DFT results

AlCuBr<sub>4</sub> in P-42c by r²SCAN => calculated density 3.87 g cm⁻³, energy above the lowest-energy combination of other phases -33 meV/atom, atomisation energy per atom 3.12 eV atom⁻¹
KSCl<sub>5</sub> in C2 by HSE06 => E<sub>form</sub> -0.61 eV atom⁻¹
Th<sub>2</sub>BP in R-3m by r²SCAN => V/N 23.8 Å3/atom
BiSc in P6<sub>3</sub>/mmc by GGA-PBEsol => V/N 26.5 Å3/atom
hexagonal diamond Si, +2.4% uniaxial strain along [11-20], other dimensions held by modified Tersoff (force field) => strain energy E<sub>s</sub> 6.677 meV/atom, longitudinal stress in uniaxial tension (+) or compression (−) 4.387 GPa
D022 Al<sub>3</sub>Nb, at 15 GPa by GGA-PBEsol (remark: doubtful) => phonon-limited in-plane resistivity ρ<sub>ab</sub> at 300 K 14.14 uOhm cm, phonon-limited resistivity along the c axis at 300 K 11.96 uOhm cm, electron-phonon coupling strength λ 0.033, conduction-electron mean free path at 300 K 65.94 nm
Tl2SnAs2S6 in P-3 by GGA-PBE => calculated energy gap 0.97 eV [measured: optical gap = 1.68 eV (at an unstated temperature, by diffuse reflectance)]
Fe<sub>3</sub>Sb in P6<sub>3</sub>/mmc by r²SCAN => site magnetic moment (max.) 2.78 Bohr magnetons, magnetisation μ<sub>0M</sub> 1.65 T, spin polarization ratio at the Fermi energy (absolute value) 34 %, energy change from FM to the most stable non-FM ordering 46 meV per magnetic atom
TiCuS<sub>2</sub> in R3m by r2SCAN+rVV10 => calculated density 4.51 g cm⁻³, atomisation energy per atom 4.93 eV atom⁻¹, DOS at E<sub>F</sub> 0.511 per eV per atom
MnBaON in P4/nmm, double counting: following, kelvin: 600 by PBEsol+DMFT at 600 K, paramagnetic => paramagnetic DMFT band gap 1.0 eV, largest long-lived local moment along one axis in paramagnetic DMFT 3.8 Bohr magnetons, largest equal-time local moment along one axis in DMFT 3.95 Bohr magnetons
half-Heusler CoTiSb in F-43m by r²SCAN => V/N 16.7 Å3/atom
AuLi<sub>3</sub>H in Pm-3m by r²SCAN => energy above the lowest-energy combination of other phases 56 meV/atom, DOS at E<sub>F</sub> 0.25 per eV per atom
Heusler HfNi2Al in Fm-3m by PET-OMAD-S (machine-learned potential) => V/N 13.7 Å3/atom
ThAs<sub>2</sub> in Pnma, (102) surface by r2SCAN+rVV10 => surface energy 1.16 J m⁻²
Fe2NiBe4Si2 in Fddd by r²SCAN => E<sub>form</sub> -0.27 eV atom⁻¹
CsNbF6 in R-3 by r²SCAN => calculated density 3.90 g cm⁻³, energy above the lowest-energy combination of other phases -39 meV/atom, atomisation energy per atom 4.98 eV atom⁻¹